Computed values

| formula | space group | system | observed | functional | average volume per atom [Å3/atom] |
|---|---|---|---|---|---|
| double perovskite Cs2BiCuCl6 | - | - | - | HSEsol | 28.1 |
| pyrite-type MgTe2 | Pa-3 | - | volume = 28.89 Å³/atom (diffraction) | PBE | 29.9 |
| Zr5BeSn3 | P63/mcm | - | - | r²SCAN | 20.8 |
| rutile SnO2 | - | - | volume = 11.92 Å³/atom (diffraction) | AM05 | 12.2 |
| ScNiAl2 | Cmcm | - | - | r²SCAN | 15.8 |
| kotulskite (PdTe) | P63/mmc | -2.4% uniaxial strain along [0001] | unstrained PdTe (P63/mmc): volume = 21.17 Å³/atom (diffraction) | PET-OMat-S (machine-learned potential) | 21.8 |
| RbAuF4 | I4/mcm | - | volume = 18.86 Å³/atom (diffraction) | r²SCAN | 19.0 |
| GaAl3O6 | R-3 | - | - | r²SCAN | 8.8 |
| KAg2SbS4 | I-42m | - | volume = 25.01 Å³/atom (diffraction) | r²SCAN | 25.4 |
| YRh3Al | Pm-3m | - | - | LDA | 17.3 |
| NaCl-type TbAs | - | - | volume = 24.73 Å³/atom (diffraction) | PBE | 25.0 |
| Ga2NP | P3m1 | - | - | r2SCAN+D3(BJ)-ATM | 15.5 |